Computed values

triclinic GaH₂Br₅ (space group No. 1) / r2SCAN+rVV10 / volume: 27 Å³/atom
cubic Zn₂Si (space group No. 225), (001) plane strained biaxially by -2% / OFR2 / volume: 16 Å³/atom
cubic TiPo₃O₈ (space group No. 206) / HSEsol / volume: 13 Å³/atom
triclinic C₈H₁₀ClN₃O (space group No. 2), external pressure of 1.5 GPa / rVV10 / volume: 9 Å³/atom; vs lab value: C8H10ClN3O (P-1) at ambient pressure: volume = 10.06 Å³/atom (150 K, diffraction)